PtCu4, film with its surfaces parallel to the (001) planes, ca. 7 Å thick, outermost copper exchanged for iron by HSE06 → calculated band gap E_g 0.00 eV
C20H14SSe (P-1) by HSE06 → calculated band gap E_g 4.51 eV
GaIn4N5 (I4/m) by HSE06 → calculated band gap E_g 1.26 eV [experiment: Ga0.2In0.8N (alloy, P63mc): band gap 0.98 eV (film, 10 K, photoluminescence)]
Tl2BrCl (Fm-3m) by HSE06 → calculated band gap E_g 2.52 eV
ThMgIr4 (F-43m) by r2SCAN → calculated band gap E_g 0.00 eV
Eu6IO12 (R-3) by HSE06 → calculated band gap E_g 0.00 eV
Ag2ZnGeSe4 (I-42m) by HSE06 → calculated band gap E_g 0.83 eV
SiGe3O8 (C2/m) by HSE06 → calculated band gap E_g 4.48 eV
LiMgTaO4 (P4_122) by G0W0 with spin-orbit coupling → calculated band gap E_g 7.08 eV
TiTaWAl (P4mm) by HSE12s+SOC → calculated band gap E_g 0.00 eV
Mn5ON4 (Immm) by HSE06 → calculated band gap E_g 0.00 eV
Ti3MoAl2 (P4/mmm), under 4 GPa by HSE06 → calculated band gap E_g 0.00 eV